Q: What does optB88-vdW give for Y2InN3 (P-3m1, no. 164) (with the lattice vectors of Sc2InN3)?
A: The calculated smallest direct gap is 1.759 eV.

In experiments on BaCd2As2 (P-3m1), the band gap is 0.73 eV (powder, photoluminescence).
Q: What does HSE06@PBE give for CaAl2Si2-type BaCd2As2 (P-3m1, no. 164)?
A: The calculated smallest direct gap is 0.914 eV.

In the lab, LiBr (Fm-3m) at ambient pressure shows a band gap of 7.9 eV.
Q: What does GW (G0W0 from PBE) give for NaCl-type LiBr (under an applied pressure of 10 GPa)?
A: The calculated smallest direct gap is 8.136 eV.

Task: estimate the PBE+D3(BJ) result for T2-MgAl2C2 (P-3m1, no. 164) (under biaxial strain of -0.8% in the (11-20) plane).
Answer: calculated smallest direct gap 2.933 eV

Q: What does WC give for double perovskite Cs2AgAsBr6?
A: The calculated smallest direct gap is 1.779 eV.

Experimentally, PbBiO2Cl (Cmcm) has an optical gap of 2.45 eV (at an unstated temperature, by diffuse reflectance, on a powder).
Task: estimate the DFT (PBE) result for perite (PbBiO2Cl) ((100) biaxial strain, ε∥ = -3%, ε⊥ = 0).
Answer: calculated smallest direct gap 1.968 eV

Q: What does revPBE+D3(BJ) give for an ultrathin sheet of BiSbSeTe2 (R3m, no. 160) (3-layer)?
A: The calculated smallest direct gap is 0.337 eV.

Experiment gives unstrained KF (rocksalt, Fm-3m) a band gap of 10.7 eV.
Task: estimate the GW (G0W0 from LDA) result for KF (Fm-3m, no. 225) (under biaxial strain of +1% in the (001) plane).
Answer: calculated smallest direct gap 10.09 eV

Task: estimate the DFT (r2SCAN) result for Ga2AlNAs2 (I-4m2, no. 119) (under biaxial strain of +2% in the (001) plane).
Answer: calculated smallest direct gap 0.581 eV

Task: estimate the rev-vdW-DF2 result for ordered Sn0.5Ge0.5O (Cm, no. 8).
Answer: calculated smallest direct gap 1.872 eV

Q: What does GW (G0W0 from PBE) give for K3IO (Pm-3m, no. 221)?
A: The calculated smallest direct gap is 2.276 eV.

Experimentally, CdTe (F-43m) has a band gap of 1.5 eV (bulk).
Q: What does DFT (PBE) give for zinc-blende CdTe (F-43m)?
A: The calculated smallest direct gap is 0.611 eV.